Calculated properties

* V2Pb (I4/mmm), on the lattice of V2Sn: DFT-HSE06 calculated band gap 0.00 eV
* tetragonal Mn4Pd4Pt5 (No. 87): DFT-PBEsol calculated band gap 0.00 eV
* monoclinic F6Mn2Sr (No. 12): r2SCAN+U calculated band gap 3.69 eV
* rhombohedral BC3N3O5Sr2 (No. 146): DFT-HSE06 calculated band gap 5.79 eV
* trigonal HfS3Se7Zr4 (No. 156), uniaxial [11-20] strain of +1%: HSE06+D3(BJ) calculated band gap 1.02 eV
* orthorhombic BaMgO2 (No. 62): HISS+SOC calculated band gap 5.47 eV
* trigonal Al3GaN4 (No. 156), uniaxial [0001] strain of +1.2%: DFT-HSE06 calculated band gap 4.59 eV [experimental value: Al0.75Ga0.25N (alloy, wurtzite, P63mc): band gap 5.25 eV (film, 300 K, deep-UV photoluminescence)]
* orthorhombic AlAsGa3Sb3 (No. 25): BLYP (remark: doubtful: the gap is so narrow that the bands may be crossed or inverted) calculated band gap 0.11 eV